First-principles data

With r2SCAN+U, we obtain for orthorhombic CoPO$_{4}$ (cobalt(III) phosphate) (space group Pca2$_{1}$) a theoretical band gap of 1.60 eV.
With DFT-HSE06, we obtain for tetragonal BaBiS$_{2}$F (space group P4/nmm) a theoretical band gap of 1.32 eV.
Calculations on a (100)-oriented tetragonal SrCaTi$_{2}$O$_{6}$ surface (space group I-42m) (film 5.4 angstroms in thickness) with DFT-r2SCAN yield a theoretical band gap of 3.61 eV.
With DFT-r2SCAN, we obtain for hexagonal Ta$_{2}$Fe$_{3}$Ga (space group P6$_{3}$/mmc) a theoretical band gap of 0.00 eV.
Calculations on tetragonal Ti$_{4}$Ni$_{15}$Al (space group P4/mmm) with DFT-r2SCAN yield a theoretical band gap of 0.00 eV.
Calculations on hexagonal SrBeSi (space group P6$_{3}$/mmc) with DFT-r2SCAN yield a theoretical band gap of 0.00 eV.
With DFT-HSE06, we obtain for orthorhombic Ba$_{2}$SrGa$_{2}$Sn$_{2}$ (space group Immm) a theoretical band gap of 0.00 eV.
Calculations on orthorhombic ordered Sn$_{0.5}$Ge$_{0.2}$Si$_{0.3}$ (space group Imm2) with DFT-PBEsol yield a theoretical band gap of 0.00 eV.
Calculations on tetragonal AgSnSeF (space group P4/nmm) with DFT-HSE06 yield a theoretical band gap of 1.64 eV.
Calculations on ZnSnSSe (space group P63mc) with LDA+U yield a theoretical band gap of 0.66 eV.
With HISS, we obtain for tetragonal CsRbPdCuCl$_{6}$ (space group I-4m2) a theoretical band gap of 0.00 eV.
With DFT-r2SCAN, we obtain for monoclinic YAu$_{9}$Zn$_{3}$ (space group C2/m) a theoretical band gap of 0.00 eV.
With DFT-HSE06, we obtain for AgF2 (space group Pbcn) a theoretical band gap of 2.61 eV. Experiment gives AgF2 (alpha-AgF2, Pbca) a band gap of 2.2 eV (ceramic, spectroscopic ellipsometry).
With AM05, we obtain for ZrTiO4 (space group I-4m2) a theoretical band gap of 2.20 eV. In experiments on ZrTiO4 (alloy, Pbcn), the band gap is 3.65 eV (diffuse reflectance at room temperature).
With DFT (LDA), we obtain for tetragonal InAl$_{2}$GaSb$_{4}$ (space group I-4) a theoretical band gap of 0.70 eV.
Calculations on a (110)-oriented monoclinic Ti$_{4}$Ta$_{4}$W$_{3}$ surface (space group C2/m) (film 13.4 angstroms in thickness) with DFT-HSE06 yield a theoretical band gap of 0.00 eV.
With DFT-HSE06, we obtain for cubic Bi$_{12}$SiO$_{20}$ (bismuth silicon oxide) (space group I23) a theoretical band gap of 3.61 eV. When it is measured, the band gap is 3.25 eV (sillenite, single crystal).
With DFT-HSE06, we obtain for Zn5MnO4(BO3)2 (space group Pmc21) a theoretical band gap of 0.19 eV.
With HSEsol+SOC, we obtain for rhombohedral Hf$_{2}$Mo$_{3}$Cr (space group R-3m) a theoretical band gap of 0.00 eV.
With DFT-HSE06, we obtain for tetragonal ordered Cd$_{0.5}$Zn$_{0.5}$Se (space group P-4m2) (biaxial ε$_{∥}$ = +1%, (001) plane) a theoretical band gap of 1.82 eV. When unstrained Cd0.5Zn0.5Se (alloy, F-43m) is measured, the band gap is 2.1 eV (experimental value quoted from Adachi's 2009 compilation).
Calculations on orthorhombic Rb$_{2}$ZnGe$_{2}$O$_{6}$ (space group C222$_{1}$) with DFT-HSE06 yield a theoretical band gap of 4.80 eV.
Calculations on monoclinic K$_{2}$LiPuCl$_{6}$ (space group P2$_{1}$/c) with r2SCAN+rVV10 yield a theoretical band gap of 1.14 eV.
With DFT-r2SCAN, we obtain for 312 MAX phase Ti$_{3}$GeC$_{2}$ a theoretical band gap of 0.00 eV. As measured, Ti3GeC2 (P63/mmc) has a band gap of 0 eV (MAX phase, a metal, no gap).
Calculations on Bi2YInO6 (space group Pc) with DFT-r2SCAN yield a theoretical band gap of 3.45 eV.